Simulation summary

M06-SX predicts that La2SSe2 in Immm has a calculated energy gap of 2.56 eV. HSE06 gives AgCuZrSe3 in P21/m a calculated energy gap of 0.88 eV. HSE06 gives Li$_5$SbS$_4$Cl$_2$ in Amm2, no. 38 a calculated energy gap of 3.30 eV. HSE06 predicts that LiFe$_2$OF$_5$ in Pc, no. 7 has a calculated energy gap of 4.27 eV. HSE06 predicts that the VTlF$_2$ (11$\bar{2}$0) surface in R$\bar{3}$m, no. 166 (9.8 Å slab) has a calculated energy gap of 0.00 eV. Experimentally, TiSe2 (1T, normal (undistorted) phase, P-3m1) has a band gap of 0.08 eV (single crystal, ARPES). HSE06 predicts that TiSe$_2$ in P6$_3$mc, no. 186 has a calculated energy gap of 0.00 eV. HSE06 gives MgLaIrGe$_2$ in C2, no. 5 a calculated energy gap of 0.00 eV. AM05 gives MgCdSnSe$_2$S in Cm, no. 8 a calculated energy gap of 0.26 eV.